Formula & Symmetry & System & Method & Remark & Result & expt. \\
\hline
RbC₂N₂Br & C2/m & biaxially strained by -2.25% in the (001) plane, cell otherwise fixed & G0W0+BSE & - & lowest direct exciton binding energy 3.020 eV; first bright exciton energy EX 6.267 eV; refractive index n at 589 nm with electron-hole interaction 1.577 & - \\
TeAsCl & P3m1 & sheet, 2 layers & HSE06+BSE & - & lowest direct exciton binding energy 0.301 eV; first bright exciton energy EX 0.888 eV & - \\
TlNbO₄ & Pnc2 & in the unit cell of InNbO₄ & HSE06+BSE & - & lowest direct exciton binding energy 0.437 eV; refractive index n at 589 nm with electron-hole interaction 2.484 & - \\
BaLa₂TiO₆ & C2/m & - & HSE06+BSE & doubtful & lowest direct exciton binding energy 0.670 eV; first bright exciton energy EX 4.259 eV; refractive index n at 589 nm with electron-hole interaction 2.255 & - \\
TiO2(B) & C2/m & +1% uniaxial strain along [001] & HSE06+BSE & - & lowest direct exciton binding energy 0.530 eV; first bright exciton energy EX 4.032 eV; refractive index n at 589 nm with electron-hole interaction 2.452 & TiO2 (P42/mnm): exciton binding 0.004 eV (by wavelength-modulated optical absorption, on a single crystal); unstrained TiO2 (anatase, I41/amd): refractive index 2.52 (powder, pigment) \\
CsSr₂BiO₅ & Immm & - & G0W0+BSE & - & lowest direct exciton binding energy 0.952 eV & - \\
Sn6H12N3OP & R3m & - & HSE06+BSE & - & lowest direct exciton binding energy 1.054 eV; first bright exciton energy EX 2.656 eV & - \\
Pb₂MgN₆C₆O₆ & R3̄ & - & HSE06+BSE & - & lowest direct exciton binding energy 0.762 eV; first bright exciton energy EX 4.383 eV; refractive index n at 589 nm with electron-hole interaction 2.281 & - \\
Ca₂HfTiO₆ & I4/m & under 1.5 GPa & G0W0+BSE & - & lowest direct exciton binding energy 0.542 eV; first bright exciton energy EX 4.567 eV; refractive index n at 589 nm with electron-hole interaction 2.238 & - \\
LaAsO4 & I41/amd & on the lattice of InAsO4 & HSE06+BSE & doubtful & lowest direct exciton binding energy 0.673 eV; first bright exciton energy EX 6.609 eV; refractive index n at 589 nm with electron-hole interaction 1.879 & - \\
ScAsO₃ & R3m & - & HSE06+BSE & - & lowest direct exciton binding energy 0.879 eV; first bright exciton energy EX 5.106 eV; refractive index n at 589 nm with electron-hole interaction 2.075 & - \\
FrKScAgCl₆ & F4̄3m & - & HSE06+BSE & - & lowest direct exciton binding energy 1.212 eV; first bright exciton energy EX 3.906 eV; reflectance R at λ = 589 nm 9.441 %; refractive index at a wavelength of 589 nm 1.887 & - \\
Na₂PdH₆ & Fm3̄m & uniaxial strain ∥ [001]: +1% & HSE06+BSE & - & lowest direct exciton binding energy 0.778 eV; first bright exciton energy EX 4.193 eV; refractive index n at 589 nm with electron-hole interaction 2.186 & - \\
GdCuF₆ & R3̄m & in the unit cell of LaCuF₆ & HSE06+BSE & doubtful & lowest direct exciton binding energy 2.470 eV; first bright exciton energy EX 2.446 eV & - \\
YLuSi₂O₇ & C2 & in the unit cell of YLuGe₂O₇ & HSE06+BSE & doubtful & lowest direct exciton binding energy 0.840 eV; first bright exciton energy EX 5.454 eV; refractive index n at 589 nm with electron-hole interaction 1.840 & - \\
YAlTa₂O₈ & P2 & - & HSE06+BSE & - & lowest direct exciton binding energy 1.028 eV; first bright exciton energy EX 4.496 eV; reflectance R at λ = 589 nm 13.26 %; refractive index at a wavelength of 589 nm 2.145 & - \\
vacancy-ordered double perovskite Cs₂HfBr₆ & - & I4/m before relaxation & HSE06+BSE & - & lowest direct exciton binding energy 1.426 eV; first bright exciton energy EX 3.400 eV; refractive index n at 589 nm with electron-hole interaction 2.049 & - \\
Li₂AlF₅ & P4/mmm & - & HSE06+BSE & - & lowest direct exciton binding energy 2.114 eV; first bright exciton energy EX 6.638 eV; refractive index n at 589 nm with electron-hole interaction 1.415 & - \\
KMgZnBO₃Cl₂ & R3 & - & HSE06+BSE & - & lowest direct exciton binding energy 1.337 eV; first bright exciton energy EX 5.063 eV; refractive index n at 589 nm with electron-hole interaction 1.633 & - \\
Li8SnPbO8 & Amm2 & - & G0W0+BSE & - & lowest direct exciton binding energy 1.139 eV; first bright exciton energy EX 3.679 eV; refractive index n at 589 nm with electron-hole interaction 1.845 & - \\
LiAuS₂ & C2/m & (100) slab, 6.7 Å thin film & HSE06+BSE & - & lowest direct exciton binding energy 0.850 eV; first bright exciton energy EX 1.796 eV & - \\
Ca3Sc3Sn2TaO14 & P321 & - & HSE06+BSE & - & lowest direct exciton binding energy 0.619 eV; first bright exciton energy EX 4.086 eV; refractive index n at 589 nm with electron-hole interaction 2.022 & - \\
Ca2LaNbO6 & R-3 & - & HSE06+BSE & doubtful & lowest direct exciton binding energy 1.082 eV; first bright exciton energy EX 4.356 eV; refractive index n at 589 nm with electron-hole interaction 2.183 & - \\
Sr₂SH₂ & P3̄m1 & sheared by +4.5% between the [11̄00] and [0001] axes & HSE06+BSE & - & lowest direct exciton binding energy 0.672 eV; first bright exciton energy EX 3.287 eV; strong-absorption onset (α = 10 μm⁻¹) 3.225 eV; reflectance R at λ = 589 nm 15.05 %; refractive index at a wavelength of 589 nm 2.268 & - \\